orthorhombic CaMgTi₄O₁₀ (space group Amm2) (uniaxial [001] strain of -1%) was studied in r2SCAN+D3(BJ), where its computed energy band gap equals 3.19 eV.

Within r2SCAN, monoclinic Na₂Li₂Zn₂Se₃S (space group Cm) is found to have a computed energy band gap of 1.67 eV.

SrAgScTe3 (space group P21/m) was studied in r2SCAN+rVV10, where its computed energy band gap equals 0.59 eV.

Within HSE06, monoclinic AgSn₂As₃ (space group Cc) is found to have a computed energy band gap of 0.00 eV.

GaB4As3PSb (space group P1) (-2.4% uniaxial strain along [100], other dimensions held) was studied in PBEsol, where its computed energy band gap equals 0.70 eV.

orthorhombic Bi₂OS₂ (space group Cmc2₁) was studied in HSE06, where its computed energy band gap equals 2.07 eV. Experimentally, Bi2OS2 (P4/nmm) has an optical gap of 0.99 eV (from a Tauc plot that assumes a direct transition, at an unstated temperature, by diffuse reflectance, on a powder).

Zn2InPN4 (space group Pc) was studied in HSE06, where its computed energy band gap equals 2.98 eV.

La3(BO3)S3 (space group P-1) was studied in r2SCAN, where its computed energy band gap equals 1.99 eV.

Within r2SCAN, orthorhombic RaZnCl₂F₂ (space group Cmc2₁) is found to have a computed energy band gap of 4.73 eV.

Within HSE06, Fr3Na2F5 (space group I4/mmm) is found to have a computed energy band gap of 6.54 eV.

monoclinic SrAgO₂ (space group C2/m) was studied in HSE06, where its computed energy band gap equals 1.54 eV.

Within PBEsol, orthorhombic NiB (space group Pnma) is found to have a computed energy band gap of 0.00 eV. As measured, NiB (Cmcm) has a band gap of 0 eV (metallic, no gap).

Within r2SCAN, cubic FeRhCoSi (space group F4̄3m) (uniaxial [001] strain of +2%) is found to have a computed energy band gap of 0.00 eV.

Within HSE06, AgHg3F7 (space group C2/m) is found to have a computed energy band gap of 1.70 eV.

monoclinic CaYRhGe₂ (space group C2/m) was studied in HSE06, where its computed energy band gap equals 0.00 eV.

Ga5NPAs3 (space group Cm) was studied in HSE06, where its computed energy band gap equals 0.70 eV.